First-principles data

PET-OMAD-S (machine-learned potential) predicts that HgCdS2 [R3m] has a frequency of the lowest Γ-point optical mode (negative values denote imaginary frequencies) of 29.83 cm⁻¹, a mean coefficient of linear thermal expansion at T = 300 K of 3.879 ppm/K, a heat-capacity-weighted average of the mode Grüneisen parameters at 300 K of 0.447, an isobaric heat capacity at 300 K of 93.52 J/(mol K) and a 298.15 K entropy of 160.72 J/(mol K).
GGA-PBEsol predicts that TiSiSe [P4/nmm] has a frequency of the lowest Γ-point optical mode (negative values denote imaginary frequencies) of 140.3 cm⁻¹, a mean coefficient of linear thermal expansion at T = 300 K of 9.823 ppm/K, a linear thermal expansion coefficient perpendicular to the c axis at 300 K of 6.908 ppm/K, a linear thermal expansivity along c at 300 K of 15.65 ppm/K, a heat-capacity-weighted average of the mode Grüneisen parameters at 300 K of 1.584 and an isobaric heat capacity at 300 K of 66.99 J/(mol K).
GGA-PBEsol gives double perovskite Cs2AgInBr6 [Fm-3m] a frequency of the lowest Γ-point optical mode (negative values denote imaginary frequencies) of 11.57 cm⁻¹, a mean coefficient of linear thermal expansion at T = 300 K of 25.96 ppm/K, a heat-capacity-weighted average of the mode Grüneisen parameters at 300 K of 1.787, an isobaric heat capacity at 300 K of 256.1 J/(mol K) and a 298.15 K entropy of 554.4 J/(mol K).
PET-OMAD-S (machine-learned potential) predicts that dolomite CaMgC$_{2}$O$_{6}$ has a frequency of the lowest Γ-point optical mode (negative values denote imaginary frequencies) of 142.7 cm⁻¹, a mean coefficient of linear thermal expansion at T = 300 K of 8.584 ppm/K, a heat-capacity-weighted average of the mode Grüneisen parameters at 300 K of 0.924, an isobaric heat capacity at 300 K of 158.1 J/(mol K) and a 298.15 K entropy of 160.6 J/(mol K). When it is measured, the linear thermal expansion coefficient is 10.3 10⁻⁶/K (dolomite, 293 to 473 K), the Grüneisen parameter is 1.087 (single crystal, 298 K, thermodynamic, with Hill average bulk modulus), the heat capacity is 157.53 J/(mol K) (dolomite, single crystal, 298 K) and the standard entropy is 155.2 J/(mol K) (298.15 K, evaluated compilation).
GGA-PBEsol gives delafossite CuAlO$_{2}$ [R$\bar{3}$m] (under an applied pressure of 4 GPa) a frequency of the lowest Γ-point optical mode (negative values denote imaginary frequencies) of 152.1 cm⁻¹, a mean coefficient of linear thermal expansion at T = 300 K of 5.929 ppm/K, a linear thermal expansion coefficient perpendicular to the c axis at 300 K of 8.392 ppm/K, a linear thermal expansivity along c at 300 K of 1.002 ppm/K, a heat-capacity-weighted average of the mode Grüneisen parameters at 300 K of 1.133 and an isobaric heat capacity at 300 K of 70.12 J/(mol K). In the lab, CuAlO2 (delafossite, R-3m) at ambient pressure shows a linear thermal expansion coefficient of 11.2 10⁻⁶/K (along a, 298 to 1273 K), a linear thermal expansion coefficient of 4.1 10⁻⁶/K (along c) and a linear thermal expansion coefficient of 4.1 10⁻⁶/K (along c, 298 to 1273 K).
GGA-PBEsol gives Al$_{2}$PSb [R3m] a frequency of the lowest Γ-point optical mode (negative values denote imaginary frequencies) of 41.19 cm⁻¹, a mean coefficient of linear thermal expansion at T = 300 K of 3.702 ppm/K, a heat-capacity-weighted average of the mode Grüneisen parameters at 300 K of 0.494, an isobaric heat capacity at 300 K of 87.84 J/(mol K) and a 298.15 K entropy of 109.76 J/(mol K).
GGA-PBEsol gives wurtzite MgSe [P63mc] a frequency of the lowest Γ-point optical mode (negative values denote imaginary frequencies) of 53.69 cm⁻¹, a mean coefficient of linear thermal expansion at T = 300 K of 4.050 ppm/K, a heat-capacity-weighted average of the mode Grüneisen parameters at 300 K of 0.399, an isobaric heat capacity at 300 K of 46.08 J/(mol K) and a 298.15 K entropy of 66.84 J/(mol K). In the lab, MgSe (phase not stated) shows a standard entropy of 62.8 J/(mol K) (298 K). In the lab, MgSe (rock salt, Fm-3m) shows a heat capacity of 47.98 J/(mol K) (298 K).
PET-OMAD-S (machine-learned potential) predicts that TaMo [P4/nmm] has a frequency of the lowest Γ-point optical mode (negative values denote imaginary frequencies) of 124.9 cm⁻¹, a mean coefficient of linear thermal expansion at T = 300 K of 5.778 ppm/K, a heat-capacity-weighted average of the mode Grüneisen parameters at 300 K of 1.566, an isobaric heat capacity at 300 K of 47.64 J/(mol K) and a 298.15 K entropy of 66.18 J/(mol K).
PET-OMAD-S (machine-learned potential) predicts that beta-cristobalite-like CO$_{2}$ has a frequency of the lowest Γ-point optical mode (negative values denote imaginary frequencies) of 344.8 cm⁻¹, a mean coefficient of linear thermal expansion at T = 300 K of 5.991 ppm/K, a linear thermal expansion coefficient perpendicular to the c axis at 300 K of 9.841 ppm/K, a linear thermal expansivity along c at 300 K of -1.711 ppm/K, a heat-capacity-weighted average of the mode Grüneisen parameters at 300 K of 1.032 and an isobaric heat capacity at 300 K of 33.84 J/(mol K).
PET-OMAD-S (machine-learned potential) predicts that rutile IrO$_{2}$ has a frequency of the lowest Γ-point optical mode (negative values denote imaginary frequencies) of 165.2 cm⁻¹, a mean coefficient of linear thermal expansion at T = 300 K of 2.293 ppm/K, a heat-capacity-weighted average of the mode Grüneisen parameters at 300 K of 0.709, an isobaric heat capacity at 300 K of 51.90 J/(mol K) and a 298.15 K entropy of 49.62 J/(mol K). Experimentally, it has a linear thermal expansion coefficient of 3.8 10⁻⁶/K (in the basal plane, 300 K), a heat capacity of 55.64 J/(mol K) and a standard entropy of 51 J/(mol K) (tetragonal, 298 K).
PET-OMAD-S (machine-learned potential) predicts that hcp Ag [P63/mmc] (started as hcp) has a frequency of the lowest Γ-point optical mode (negative values denote imaginary frequencies) of 75.72 cm⁻¹, a mean coefficient of linear thermal expansion at T = 300 K of 12.45 ppm/K, a linear thermal expansion coefficient perpendicular to the c axis at 300 K of 42.14 ppm/K, a linear thermal expansivity along c at 300 K of -46.94 ppm/K, a heat-capacity-weighted average of the mode Grüneisen parameters at 300 K of 1.769 and an isobaric heat capacity at 300 K of 24.77 J/(mol K). As measured, Ag (Fm-3m) has a linear thermal expansion coefficient of 19 10⁻⁶/K (>99% pure), a linear thermal expansion coefficient of 19.7 10⁻⁶/K and a heat capacity of 25.3 J/(mol K) (bulk). As measured, Ag (fcc (A1), Fm-3m) has a linear thermal expansion coefficient of 19.7 10⁻⁶/K (273 to 373 K). As measured, Ag (fcc, Fm-3m) has a Grüneisen parameter of 2.4 (298 K, from expansion, compressibility and heat capacity).
PET-OMAD-S (machine-learned potential) gives chalcopyrite AgGaTe$_{2}$ a frequency of the lowest Γ-point optical mode (negative values denote imaginary frequencies) of 31.26 cm⁻¹, a mean coefficient of linear thermal expansion at T = 300 K of 8.470 ppm/K, a heat-capacity-weighted average of the mode Grüneisen parameters at 300 K of 0.875, an isobaric heat capacity at 300 K of 97.24 J/(mol K) and a 298.15 K entropy of 178.00 J/(mol K). Measurements on it find a linear thermal expansion coefficient of 4.2 10⁻⁶/K and a standard entropy of 186.8 J/(mol K) (298 K, EMF).
GGA-PBEsol gives AlB2-type NbB$_{2}$ [P6/mmm] a frequency of the lowest Γ-point optical mode (negative values denote imaginary frequencies) of 436.1 cm⁻¹, a mean coefficient of linear thermal expansion at T = 300 K of 5.596 ppm/K, a linear thermal expansion coefficient perpendicular to the c axis at 300 K of 3.005 ppm/K, a linear thermal expansivity along c at 300 K of 10.78 ppm/K, a heat-capacity-weighted average of the mode Grüneisen parameters at 300 K of 1.699 and an isobaric heat capacity at 300 K of 49.50 J/(mol K). In experiments on NbB2 (P6/mmm), the linear thermal expansion coefficient is 8 10⁻⁶/K (300 to 1300 K), the linear thermal expansion coefficient is 5.51 10⁻⁶/K (polycrystal, in the basal plane, 298 to 1023 K, high-temperature X-ray diffraction), the linear thermal expansion coefficient is 9.21 10⁻⁶/K (polycrystal, along c, 298 to 1023 K, high-temperature X-ray diffraction) and the heat capacity is 49.41 J/(mol K) (298.16 K).
PET-OMAD-S (machine-learned potential) gives SrCu$_{2}$Si$_{2}$ [I4/mmm] a frequency of the lowest Γ-point optical mode (negative values denote imaginary frequencies) of 92.44 cm⁻¹, a mean coefficient of linear thermal expansion at T = 300 K of 15.52 ppm/K, a heat-capacity-weighted average of the mode Grüneisen parameters at 300 K of 1.764, an isobaric heat capacity at 300 K of 117.65 J/(mol K) and a 298.15 K entropy of 153.15 J/(mol K).
PET-OMAD-S (machine-learned potential) gives hcp Y [P6$_{3}$/mmc] a frequency of the lowest Γ-point optical mode (negative values denote imaginary frequencies) of 94.02 cm⁻¹, a mean coefficient of linear thermal expansion at T = 300 K of 6.593 ppm/K, a heat-capacity-weighted average of the mode Grüneisen parameters at 300 K of 0.551, an isobaric heat capacity at 300 K of 24.54 J/(mol K) and a 298.15 K entropy of 44.93 J/(mol K). When it is measured, the linear thermal expansion coefficient is 10.6 10⁻⁶/K (hcp, 298 K), the Grüneisen parameter is 1, the heat capacity is 26.5 J/(mol K) (α, 298 K) and the standard entropy is 10.62 cal/(mol K) (SOL-A, 298 K).
PET-OMAD-S (machine-learned potential) predicts that B2NP [P-4m2] has a frequency of the lowest Γ-point optical mode (negative values denote imaginary frequencies) of 400.4 cm⁻¹, a mean coefficient of linear thermal expansion at T = 300 K of 3.156 ppm/K, a linear thermal expansion coefficient perpendicular to the c axis at 300 K of 5.405 ppm/K, a linear thermal expansivity along c at 300 K of -1.342 ppm/K, a heat-capacity-weighted average of the mode Grüneisen parameters at 300 K of 0.826 and an isobaric heat capacity at 300 K of 53.28 J/(mol K).
GGA-PBEsol gives fluorite-type LuH2 [Fm-3m] a frequency of the lowest Γ-point optical mode (negative values denote imaginary frequencies) of 1001 cm⁻¹, a mean coefficient of linear thermal expansion at T = 300 K of 5.846 ppm/K, a heat-capacity-weighted average of the mode Grüneisen parameters at 300 K of 0.991, an isobaric heat capacity at 300 K of 32.28 J/(mol K) and a 298.15 K entropy of 44.28 J/(mol K).
GGA-PBEsol predicts that Heusler HfNi$_{2}$Ga has a frequency of the lowest Γ-point optical mode (negative values denote imaginary frequencies) of 118.8 cm⁻¹, a mean coefficient of linear thermal expansion at T = 300 K of 11.90 ppm/K, a heat-capacity-weighted average of the mode Grüneisen parameters at 300 K of 2.133, an isobaric heat capacity at 300 K of 99.48 J/(mol K) and a 298.15 K entropy of 146.80 J/(mol K).
GGA-PBEsol predicts that AlB2-type ScB$_{2}$ has a frequency of the lowest Γ-point optical mode (negative values denote imaginary frequencies) of 427.6 cm⁻¹, a mean coefficient of linear thermal expansion at T = 300 K of 5.654 ppm/K, a linear thermal expansion coefficient perpendicular to the c axis at 300 K of 4.321 ppm/K, a linear thermal expansivity along c at 300 K of 8.320 ppm/K, a heat-capacity-weighted average of the mode Grüneisen parameters at 300 K of 1.240 and an isobaric heat capacity at 300 K of 48.87 J/(mol K). Experiment gives ScB2 (P6/mmm) a linear thermal expansion coefficient of 7.1 10⁻⁶/K (293 to 873 K, average over directions) and a linear thermal expansion coefficient of 7.6 10⁻⁶/K (AlB2 type, along c, 293 to 873 K, X-ray diffraction).
PET-OMAD-S (machine-learned potential) predicts that wurtzite ZnS [P63mc] (at 5 GPa) has a frequency of the lowest Γ-point optical mode (negative values denote imaginary frequencies) of 62.90 cm⁻¹, a mean coefficient of linear thermal expansion at T = 300 K of 3.997 ppm/K, a linear thermal expansion coefficient perpendicular to the c axis at 300 K of 1.569 ppm/K, a linear thermal expansivity along c at 300 K of 8.855 ppm/K, a heat-capacity-weighted average of the mode Grüneisen parameters at 300 K of 0.582 and an isobaric heat capacity at 300 K of 44.28 J/(mol K). In the lab, ZnS (phase not stated) at ambient pressure shows a Grüneisen parameter of 0.63 (298 K). In the lab, ZnS (sphalerite, F-43m) at ambient pressure shows a heat capacity of 11 cal/(mol K) (298 K). In the lab, ZnS (wurtzite 2H, P63mc) at ambient pressure shows a linear thermal expansion coefficient of 6.2 10⁻⁶/K (298 K, average coefficient).
GGA-PBEsol predicts that α-GaN has a frequency of the lowest Γ-point optical mode (negative values denote imaginary frequencies) of 137.9 cm⁻¹, a mean coefficient of linear thermal expansion at T = 300 K of 3.854 ppm/K, a linear thermal expansion coefficient perpendicular to the c axis at 300 K of 3.925 ppm/K, a linear thermal expansivity along c at 300 K of 3.711 ppm/K, a heat-capacity-weighted average of the mode Grüneisen parameters at 300 K of 0.839 and an isobaric heat capacity at 300 K of 35.64 J/(mol K). Experiment gives it a linear thermal expansion coefficient of 5.59 10⁻⁶/K (hexagonal, used for in-plane mismatch), a linear thermal expansion coefficient of 5.59 10⁻⁶/K (hexagonal, in the basal plane), a linear thermal expansion coefficient of 3.2 10⁻⁶/K (single crystal, along c, 298 K) and a heat capacity of 35.3 J/(mol K) (wurtzite, 300 K).
PET-OMAD-S (machine-learned potential) gives purple plague (AuAl$_{2}$) [Fm$\bar{3}$m] a frequency of the lowest Γ-point optical mode (negative values denote imaginary frequencies) of 221.4 cm⁻¹, a mean coefficient of linear thermal expansion at T = 300 K of 11.57 ppm/K, a heat-capacity-weighted average of the mode Grüneisen parameters at 300 K of 1.677, an isobaric heat capacity at 300 K of 69.78 J/(mol K) and a 298.15 K entropy of 91.17 J/(mol K).
GGA-PBEsol predicts that AgInTe$_{2}$ [I$\bar{4}$2d] has a frequency of the lowest Γ-point optical mode (negative values denote imaginary frequencies) of 30.35 cm⁻¹, a mean coefficient of linear thermal expansion at T = 300 K of 5.447 ppm/K, a heat-capacity-weighted average of the mode Grüneisen parameters at 300 K of 0.596, an isobaric heat capacity at 300 K of 97.56 J/(mol K) and a 298.15 K entropy of 189.40 J/(mol K). In experiments on it, the linear thermal expansion coefficient is 4.3 10⁻⁶/K (chalcopyrite, polycrystal).
GGA-PBEsol gives LiIrGa2 [Fm-3m] a frequency of the lowest Γ-point optical mode (negative values denote imaginary frequencies) of 149.1 cm⁻¹, a mean coefficient of linear thermal expansion at T = 300 K of 12.81 ppm/K, a heat-capacity-weighted average of the mode Grüneisen parameters at 300 K of 1.914, an isobaric heat capacity at 300 K of 94.08 J/(mol K) and a 298.15 K entropy of 132.12 J/(mol K).